Calculated properties

Q: What does PBEsol give for Cs4MgCdPb2 (space group C2/m) (remark: doubtful: the gap is so narrow that the bands may be inverted)?
A: The hole mass (harmonic mean over directions) is 0.722 m_e.

Q: What does OFR2 give for SrHg2Si2 (space group I4/mmm)?
A: The density of states within about 0.2 eV of the Fermi level is 0.346 states/eV per atom.

Q: What does r2SCAN give for La2MgAu3Ga4 (space group P-4m2)?
A: The states at Fermi level with spin-orbit coupling is 0.42 per eV per atom.

Task: estimate the r2SCAN result for Y6Ge3Se2S (space group C2/m).
Answer: mean Bader basin volume (Y) 16.1 Å³, mean Bader basin volume (Ge) 34.2 Å³, mean Bader basin volume (Se) 33.0 Å³ and mean Bader basin volume (S) 30.5 Å³

Q: What does r2SCAN give for LaTiPt2Al (space group I-4m2)?
A: The states at Fermi level with spin-orbit coupling is 0.94 per eV per atom and the cohesive energy with spin-orbit coupling is 5.58 eV/atom.

Task: estimate the r2SCAN result for a GdCuZn2Cr8S16(10-17) slab (space group R3m) (remark: may be polar).
Answer: surface energy 0.8 J/m2

Q: What does r2SCAN shifted to the HSE06 gap give for Pb12Ta9O20F29 (space group I4/m)?
A: The refractive index at long wavelengths is 1.93, the electronic permittivity is 3.73, the refractive index at 589 nm is 1.97, the birefringence at long wavelengths is 0.051, the birefringence at 589 nm is 0.059 and the Abbe number is 31.

Task: estimate the RPA@r2SCAN result for NbVW (space group P3m1).
Answer: formation energy 0.0 eV/atom

Task: estimate the r2SCAN result for Zr2NiZn (space group P4/mmm).
Answer: magnetic moment 0.0 μB/atom

Q: What does r2SCAN + SOC give for positive charge carriers (holes) in potassium auride oxide (space group Pm-3m) (remark: The undoped crystal's own electrons and holes change the coefficient by 10 μV/K or more up to 10¹⁹ per cm³ at 600 K and up to 10²⁰ at 900 K, and the second set's often at heavier doping and lower temperature too. Those values, of which some even have their sign reversed, hang on the gap, and on giving electrons and holes the same relaxation time. r2SCAN usually makes a gap too narrow. HSE06 gives these bands a gap of 1.39 eV)?
A: The Seebeck coefficient at 300 K (doping 1e+18 per cm³) is 795 μV/K, the Seebeck coefficient at 300 K (doping 1e+19 per cm³) is 597 μV/K, the Seebeck coefficient at 300 K (doping 1e+20 per cm³) is 400 μV/K and the Seebeck coefficient at 300 K (doping 1e+21 per cm³) is 210 μV/K.

Task: estimate the r2SCAN result for Mg4TiTa3N8 (space group R-3m).
Answer: unscreened plasma energy of free electrons 4.83 eV, least unscreened plasma energy over polarisations 2.83 eV, lowest plasmon 1.92 eV, width of clear window above plasmon 0.56 eV, sunlight absorbed by an opaque piece 53 % and daylight through a 10 nm film 90 %

Task: estimate the PET-OMat-S (machine-learned potential) result for Hg2SiGePAs3 (space group P1).
Answer: lowest optical phonon at the zone centre (negative if imaginary) 27.69 cm⁻¹

Task: estimate the r2SCAN+U+rVV10 result for MgV6O5F19 (space group P1).
Answer: formation energy -2.9 eV/atom

Q: What does TM give for La2PtSn3 (space group Imm2) (remark: doubtful: it includes the strain energy of another functional's geometry)?
A: The formation energy is -0.8 eV/atom.

Task: estimate the r2SCAN result for Y3NiPt8 (space group Cm).
Answer: volume 18 Å³/atom

Task: estimate the r2SCAN+rVV10 result for a bcc V (110)/cubic CdSe (110) stack.
Answer: shortest distance across 2.44 Å and interface dipole 0.42 eV

Task: estimate the PBEsol result for Mn2PtB2 (space group Cmmm) (remark: doubtful: it relaxed to a cell whose proportions differ from the given one's by over 8%).
Answer: magnetic moment 0.8 μB/atom

Task: estimate the r2SCAN + SOC result for KCaMoF6 (space group P-31c).
Answer: spin magnetisation 0.22 T

Task: estimate the r2SCAN result for a MgVRuIr(110) slab (space group F-43m).
Answer: work function 4.4 eV

Q: What does r2SCAN give for CaCuGe (space group P6_3/mmc)?
A: The width of hyperbolic range is 0.00 eV and the mean interband ε2 from 800 to 2500 nm is 13.

Task: estimate the HSE06 + SOC result for free carriers (electrons) in tellurium(VI) oxide (space group Pnna).
Answer: Seebeck coefficient at 600 K (doping 1e+18 per cm³) -479 μV/K, Seebeck coefficient at 600 K (doping 1e+19 per cm³) -284 μV/K and Seebeck coefficient at 600 K (doping 1e+20 per cm³) -114 μV/K

Task: estimate the mTASK result for a Pd2Al(001) slab (space group Pnma) (11.7 Å thick).
Answer: work function 3.9 eV

Q: What does r2SCAN+rVV10 give for C14H12N2O5S (space group P2_1)?
A: The mean Bader charge (C) is 0.10 e, the mean Bader charge (H) is 0.12 e, the mean Bader charge (O) is -0.99 e, the mean Bader charge (N) is -0.51 e and the mean Bader charge (S) is 3.12 e.

Task: estimate the r2SCAN result for Ga2Sn3 (space group I4/mmm).
Answer: states at Fermi level with spin-orbit coupling 0.46 per eV per atom

Task: estimate the r2SCAN result for La2Rh4SnP3 (space group P-4m2).
Answer: states at the Fermi level 0.69 per eV per atom

Task: estimate the r2SCAN result for Na2Pd2PaS4 (space group C2/m).
Answer: formation energy -1.2 eV/atom

Q: What does r2SCAN give for Mg3NbPd4 (space group P4/mmm)?
A: The width of hyperbolic range is 0.00 eV and the mean interband ε2 from 800 to 2500 nm is 43.

Q: What does r2SCAN+rVV10 give for RbCeGaSe4 (space group P2_1/m)?
A: The energy above hull is 74 meV/atom, the cohesive energy is 4.12 eV/atom and the density is 5.04 g/cm³.

Q: What does r2SCAN+rVV10 on a learned potential's paths give for In_i migration in ordered InSb0.125As0.875 (space group F-43m) (path: the easiest)?
A: The migration barrier is 0.51 eV.

Task: estimate the r2SCAN+rVV10 result for C7H14O2Cl2 (space group P1).
Answer: volume 9 Å³/atom
Experiment gives C7H14O2Cl2 (P1) a volume of 9.83 Å³/atom (173 K, diffraction).

Q: What does r2SCAN+rVV10 give for C20H26Cl4F2N8P4 (space group P-1)?
A: The volume is 10 Å³/atom.

Q: What does r2SCAN+rVV10 shifted to the HSE06 gap give for Ge3As2P (space group C2/m)?
A: The calculated onset above band gap is 0.31 eV, the onset of direct absorption at 10 per μm is 2.16 eV, the direct absorption at 589 nm is 8.5 per μm and the efficiency of an ideal solar cell 0.5 μm thick by direct absorption is 26.9 %.